DFT results

Crystal, Space group, Case, observed, Theory, Theoretical lowest direct band-gap energy E_dir [eV]
ordered GeS0.5Se0.5, "P21/m, No. 11", "2D sheet, 1 ML", "bulk GeS0.5Se0.5 (alloy, Pnma): smallest direct gap = 1.38 eV (polarised absorption and photoreflectance)", PBE, 1.382
ordered Ge0.5Si0.5O2, "P21/c, No. 14", -, -, PBE, 3.017